Computed values

At the the free ion's multiplets level, B-type Nd2O3 in C2/m shows a theoretical free-ion effective moment per f ion at room temperature of 3.7 μ_B. At the r2SCAN+rVV10 level, Cu2O3Sr in I41/amd, tetragonal shows a maximum magnetic moment on an individual atom of 0.48 μ_B, a saturation magnetisation μ_0M_s of 0.00 T and a lowest energy among non-FM spin configurations, referenced to FM of -83 meV per magnetic atom. At the DFT (r2SCAN) level, rock-salt tantalum carbide shows an average volume per atom of 11.1 Å3/atom. In experiments on it, the volume is 11.04 Å³/atom (diffraction). At the DFT (r2SCAN) level, rock-salt tin arsenide in Fm-3m, cubic shows a density of states within about 0.2 eV of the Fermi energy of 0.304 states/eV per atom, a mean magnitude of the group velocity on the Fermi surface of 15.26 10⁵ m/s, an orientationally averaged unscreened plasma frequency of 8.802 eV and a ⟨ρλ⟩ (orientational average) of 9.626 10⁻¹⁶ Ω m². At the r2SCAN+rVV10 level, GaInS3 in R3m, rhombohedral shows an average volume per atom of 22.0 Å3/atom. According to DFT (r2SCAN), GaAs: GaAs with 1 Te added and 3 As removed, in charge state −1, structure af545b has a net change in energy since the start of -1.93 eV. According to DFT-PBE, ruthenium dioxide in P42/mnm, tetragonal ((001) biaxial strain, ε∥ = +3%, ε⊥ = 0) has a density of states within about 0.2 eV of the Fermi energy of 0.667 states/eV per atom, an E(ε) − E(0) of 29.38 meV per atom and a direction-averaged in-plane stress σip (positive for tension) of 13.46 GPa. According to r2SCAN+rVV10, LaScS2 in R-3m has a net magnetization of 0.00 μB/atom. According to PBE segregation energy in McLean's isotherm, copper–zirconium alloy (Zr content: 0.11%, grain size: 200 nm, boundary type: Σ5(310)) has a residual solute content in the grains of 0.053 at%. At the DFT (r2SCAN) level, LiMn2Sb2 in P-4m2 shows an E_f of -0.23 eV/atom. According to hybrid DFT (HSE06), AgInS2 in Pna21 has a calculated electronic band gap of 1.65 eV. Experiment gives it a band gap of 1.98 eV (300 K, polarized electroreflectance). At the r2SCAN+U level, Fe3Mn2O12Ti3 in P1, triclinic shows a ΔE vs. competing phases of 23 meV per atom. At the DFT (r2SCAN) level, BGaGeO4 in Pnma, orthorhombic shows a net magnetization of 0.00 μB/atom. At the DFT-PBE level, Ru Σ7(21-30) grain boundary with B and P solutes shows an interfacial energy of the grain boundary of -0.285 J m-2, an embrittling energy of 0.454 eV per solute, a ΔE_seg of the most weakly bound solute of -1.53 eV and an excess volume per GB area ΔV/A of 0.741 Å. According to DFT-PBE, MoSeTe in P63mc (+0.5% biaxial strain in the (0001) plane) has a calculated lowest direct bandgap of 1.176 eV. At the r2SCAN+rVV10 level, bismuth antimonide in Fm-3m, cubic shows a net magnetization of 0.00 μB/atom. At the r2SCAN+rVV10 level, germanium telluride in Pnma, orthorhombic shows a theoretical density of 5.86 g/cm³ and an atomization energy per atom of 3.29 eV/atom. Measurements on GeTe (R3m) find a density of 6.14 g/cm³ and a cohesive energy of 3.05 eV per atom (heats of formation). According to PBE+D3(BJ), a freestanding sheet of 1T-SSeSn (thickness of 4 layers) has a cleavage energy Ecl of 0.37 J m-2. According to r2SCAN+U, ilmenite-type manganese metastannate in R-3, rhombohedral has an average volume per atom of 12.1 Å3/atom. Experimentally, it has a volume of 12.02 Å³/atom (diffraction). At the DFT-PBE level, InAuPdAg in P3m1 shows an E_f of -0.12 eV/atom. According to Boltzmann equation in r2SCAN, CuO2Rh in P63/mmc, hexagonal (temperature: 300) has an average lattice thermal conductivity at room temperature (r2SCAN) of 84.9 W m⁻¹ K⁻¹, a minimum principal component of κph(300 K) from the BTE at the r²SCAN level of 83.99 W m⁻¹ K⁻¹, a lattice thermal conductivity anisotropy ratio κ_max/κ_min at room temperature (BTE, r2SCAN) of 1.03, an average phonon linewidth-to-frequency ratio at room temperature from the Boltzmann transport equation with r2SCAN of 0.3 % and a relative coherence contribution to the lattice thermal conductivity at room temperature (BTE, r2SCAN) of 0.0 %. According to PBE+U, a wolframite nickel tungstate(001) slab (d_slab = 4.9 Å) has a largest local spin magnetic moment μ_spin of 1.748 μ_B. According to DFT (r2SCAN), Ca3PbSn2 in Cmcm, orthorhombic has an average volume per atom of 30.8 Å3/atom. At the a learned potential, quasi-harmonic to first order, on a structure that the potential relaxed and DFT didn't level, As2Ni2Pr in I4/mmm, tetragonal shows a thermal expansion coefficient along the c axis at room temperature from a machine-learned potential of 6.0 ×10⁻⁶ K⁻¹. According to WC, sulvanite-type copper vanadium selenide has an electron effective mass m* of 1.48 m_e. At the DFT-PBE level, a neutral F interstitial in delafossite silver indium oxide in R-3m, rhombohedral (supercell size: 28 atoms) shows a total magnetic moment per cell of 1 μ_B and a largest local spin magnetic moment μ_spin of 0.118 μ_B. According to hybrid DFT (HSE06), Pb4Bi2O7 in C2/m has a calculated smallest direct band-gap energy Eg,dir of 2.51 eV. At the PBEsol+DMFT at 600 K with a fixed double counting, paramagnetic level, FeSbSe in Pmn21 (double counting: fixed, kelvin: 600) shows a DMFT spectral gap in the paramagnetic state of 0.0 eV, a DMFT mass renormalization of 2.4, a DMFT electronic specific heat coefficient per formula unit of 25.0 mJ/(mol K²), a largest screened local moment along one axis from paramagnetic DMFT of 0.9 μ_B and a largest DMFT instantaneous local moment m_inst along the spin quantisation axis of 1.90 μ_B. According to hybrid DFT (HSE06), BiHO6Se2 in Cmc21, orthorhombic has a calculated smallest direct band-gap energy Eg,dir of 5.25 eV. At the r2SCAN+rVV10 level, Cl3CsNb in P-6m2, hexagonal shows a theoretical density of 4.05 g/cm³, a ΔE vs. competing phases of 74 meV per atom and an atomization energy per atom of 4.11 eV/atom. According to MACE-MPA-0+D3(BJ) (machine-learned potential), rutile tin dioxide in P42/mnm, tetragonal has a lowest zone-center optical phonon frequency (negative if imaginary) of 99.33 cm-1. According to isotropic Eliashberg theory in PBEsol, NaZr2AsTe2 in R-3m has an isotropic Migdal–Eliashberg critical temperature of 0.5 K.